{"formula": "tribarium silicate (Ba3SiO5)", "sg": "No. 215", "case": "p-type conduction", "xc": "r2SCAN with spin–orbit coupling", "Seebeck coefficient S at T = 600 K and doping concentration 1e+18 cm⁻³ [μV K⁻¹]": 827, "Seebeck coefficient S at T = 600 K and doping concentration 1e+19 cm⁻³ [μV K⁻¹]": 629, "Seebeck coefficient S at T = 600 K and doping concentration 1e+20 cm⁻³ [μV K⁻¹]": 430, "Seebeck coefficient S at T = 600 K and doping concentration 1e+21 cm⁻³ [μV K⁻¹]": 231}
{"formula": "chalcopyrite MgSiP2", "sg": "I-42d", "xc": "r2SCANh", "volume [Å³ per atom]": 20.8, "observed": "volume 20.65 Å³/atom (diffraction)"}